monoclinic silver cobalt chromium sulfide Ag2CoCr2S6 [C2/m, monoclinic]
functional: r²SCAN
11 component of the elastic stiffness tensor in Voigt notation: 115 GPa
12 component of the elastic stiffness tensor in Voigt notation: 35.9 GPa
13 component of the elastic stiffness tensor in Voigt notation: 37.5 GPa
22 component of the elastic stiffness tensor in Voigt notation: 119 GPa
23 component of the elastic stiffness tensor in Voigt notation: 28.6 GPa
33 component of the elastic stiffness tensor in Voigt notation: 172 GPa

orthorhombic calcium aluminum arsenide Ca3AlAs3 [Pnma, orthorhombic], mobile electrons
functional: r2SCAN with spin–orbit coupling
thermoelectric power at 300 K and a carrier density of 1e+18 cm⁻³: -414 μV/K
thermoelectric power at 300 K and a carrier density of 1e+19 cm⁻³: -223 μV/K
thermoelectric power at 300 K and a carrier density of 1e+20 cm⁻³: -73 μV/K

MnInAlSe4 [I-4]
functional: HSE06
calculated bandgap: 2.58 eV

hexagonal intermetallic CaInSn [P63/mmc, hexagonal]
functional: r2SCAN-L
remark: doubtful
density of states within about 0.2 eV of the Fermi energy: 0.338 states/eV per atom

monoclinic lithium copper fluoride LiCu2F4 [P21/m, monoclinic]
functional: r²SCAN
distance to the convex hull: 99 meV/atom
cohesive energy Ec: 3.83 eV/atom
crystallographic density Dx: 4.48 g/cm³

hexagonal strontium platinum antimonide SrPtSb (10-10) surface [P-6m2, hexagonal], outermost layer Pt, subsurface Sb
functional: r2SCAN+rVV10
E_vac − EF: 5.01 eV

Sr3Hg3Bi4 [I-43d]
functional: r2SCAN+rVV10
formation enthalpy: -0.65 eV/atom

monoclinic sodium nickel aluminum oxide Na10Ni7Al12O36 [C2/m, monoclinic]
functional: HSE06
remark: the magnetic order is undecided
net magnetization: 0.03 μ_B/atom

orthorhombic calcium tin oxide CaSnO3 [Pnma, orthorhombic]
functional: rigid-ion Morse (force field)
cell volume per atom: 12.3 Å^3/atom
experiment: volume = 12.42 Å³/atom (diffraction)

YPdPtAl [P63mc]
functional: r²SCAN
calculated band-gap energy (incl. SOC): 0.00 eV

Mg0.5Mn0.5Se [P63mc, hexagonal], random solid solution
functional: r2SCAN+rVV10
average Mg–Se bond length: 2.56 Å
average Mn–Se bond length: 2.53 Å

orthorhombic sodium gadolinium copper sulfide NaGd2CuS4 [Cmcm, orthorhombic]
functional: r²SCAN
net magnetization: 0.00 μ_B/atom

monoclinic rubidium chromium plutonium oxide RbCrPuO6 [P21, monoclinic]
functional: HSE06
calculated bandgap: 3.06 eV

tetragonal strontium gallium niobium oxide Sr2GaNbO6 [I4/m, tetragonal]
functional: r²SCAN
valence-band separation Ev1 − Ev2: 0.00 eV

PtAl(100) on AgInS2(110)
functional: r2SCAN+rVV10
remark: this method failed a lab check: work of separation
separation work: 1.30 J m-2

cubic intermetallic MnCo7 (111) surface [Fm-3m, cubic]
functional: r²SCAN
remark: on the MnCo3 side of (111), next to Co and Mn
r2SCAN activation energy for dissociation of adsorbed CO2: 0.47 eV